DFT results

Within r²SCAN+rVV10, Cu1 Sr1 (P6<sub>3</sub>/mmc, #194) is found to have an entropy of lattice vibrations at 50 K of 13.2 J/(mol K), an entropy of lattice vibrations at 100 K of 36.0 J/(mol K), an entropy of lattice vibrations at 200 K of 66.8 J/(mol K), an entropy of lattice vibrations at 298 K of 86.0 J/(mol K), an entropy of lattice vibrations at 600 K of 120.4 J/(mol K) and an entropy of lattice vibrations at 1000 K of 145.8 J/(mol K).

B1 scandium monosulfide (spin-orbit: if heavy) was studied in r²SCAN with the coupling to phonons, where its Sommerfeld constant from r2SCAN with any spin-orbit coupling correction included equals 4.56 mJ/(mol K²). Experiment gives it a Sommerfeld coefficient of 5.16 mJ/(mol K²) (below 9 K, from the specific heat, on a polycrystal).

Co4 Y5 (C2/m, #12) was studied in r²SCAN, where its energy above hull (E<sub>hull</sub>) equals 66 meV/atom, its cohesive energy E<sub>c</sub> equals 4.43 eV atom⁻¹, its DOS at the Fermi level equals 0.55 per eV per atom, its Sommerfeld parameter γ from the bare DOS at E<sub>F</sub> equals 11.61 mJ/(mol K²) and its calculated density equals 5.73 g/cm3.

Within r²SCAN, Ag1 Ga1 Mg1 (P-6m2, #187) is found to have an energy above hull (E<sub>hull</sub>) of 18 meV/atom, a cohesive energy E<sub>c</sub> of 2.61 eV atom⁻¹, a DOS at the Fermi level of 0.28 per eV per atom, a Sommerfeld parameter γ from the bare DOS at E<sub>F</sub> of 1.95 mJ/(mol K²) and a calculated density of 6.20 g/cm3.

Within r²SCAN+rVV10, Mn1 P2 Rb1 Se7 (P1, #1) is found to have an energy above hull (E<sub>hull</sub>) of 34 meV/atom, a cohesive energy E<sub>c</sub> of 3.25 eV atom⁻¹, a DOS at the Fermi level of 0.12 per eV per atom, a Sommerfeld parameter γ from the bare DOS at E<sub>F</sub> of 3.1 mJ/(mol K²) and a calculated density of 4.21 g/cm3.

Within r²SCAN, Cd1 Pb1 Yb1 (P-62m, #189) is found to have a constant-volume heat capacity at 50 K of 50.7 J/(mol K), a constant-volume heat capacity at 100 K of 67.2 J/(mol K), a constant-volume heat capacity at 200 K of 72.6 J/(mol K), a constant-volume heat capacity at 298 K of 73.8 J/(mol K), a constant-volume heat capacity at 600 K of 74.7 J/(mol K) and a constant-volume heat capacity at 1000 K of 74.7 J/(mol K).

Cr5Ir (P4/mmm) (on the lattice of Co5Ir) was studied in PBEsol+DMFT, where its γ equals 23.016 mJ/(mol K²).

La4Al5Br2 (Cmmm) was studied in r²SCAN, where its energy above hull (E<sub>hull</sub>) equals 0.0 meV/atom, its cohesive energy E<sub>c</sub> equals 4.31 eV atom⁻¹, its DOS at the Fermi level equals 0.42 per eV per atom, its Sommerfeld parameter γ from the bare DOS at E<sub>F</sub> equals 10.8 mJ/(mol K²) and its calculated density equals 4.59 g/cm3.